First-principles data

Ir4Ge5 (space group P-4c2) by r2SCAN → crystal density 12.9 g/cm³
cubic iridium triphosphide (110) deposited on cubic silicon (110), fit 2 by r2SCAN+rVV10 → work per unit area to separate the interface into two free surfaces 2.82 J m-2, shortest nearest-neighbour distance across the interface 2.26 Å, interface dipole barrier -0.657 eV
tetragonal ordered Si0.5Ge0.1Sn0.4 (space group I-4m2, no. 119), under 2 GPa by HSE06 → volume per atom 25 Å³ per atom
orthorhombic La2Ru3Ge5 (space group Ibam, no. 72) by r2SCAN → La 5d PDOS at EF (states/eV/La atom) 0.16, La 4f PDOS at EF (states/eV/La atom) 0.028, Ru 4d PDOS at EF (states/eV/Ru atom) 0.26, Ge 4s PDOS at EF (states/eV/Ge atom) 0.011, Ge 4p PDOS at EF (states/eV/Ge atom) 0.10
tetragonal Rh4AgIn5 (space group P4/mmm, no. 123) by r2SCAN → resistivity × MFP, worst axis 17.6 ×10⁻¹⁶ Ω m²
hexagonal Al3N2As (space group P6_3mc, no. 186), in the Ga3N2As lattice by HSE06 → DOS within ~0.4 eV of EF 0.064 states/eV per atom
orthorhombic ErBiW2O9 (space group Pnma, no. 62) by PBE+D3 → cell length a 32.053 Å, cell length b 5.652 Å, cell parameter along the c axis 3.939 Å; vs measured: a = 32.112, b = 5.64, c = 3.958 Å (293 K, diffraction, on the paper's own axes)
monoclinic bismuth titanate (space group Pc, no. 7), Bi self-interstitial (Bi_i) by r2SCAN with HSE06 band edges (remark: From another starting structure this defect rearranged the whole cell, so a lower form exists, its energies are upper limits, and its levels may be wrong) → charge-state transition level (+/3+) referenced to the VBM 2.85 eV, charge-state transition level (+/3+) under the CBM 0.99 eV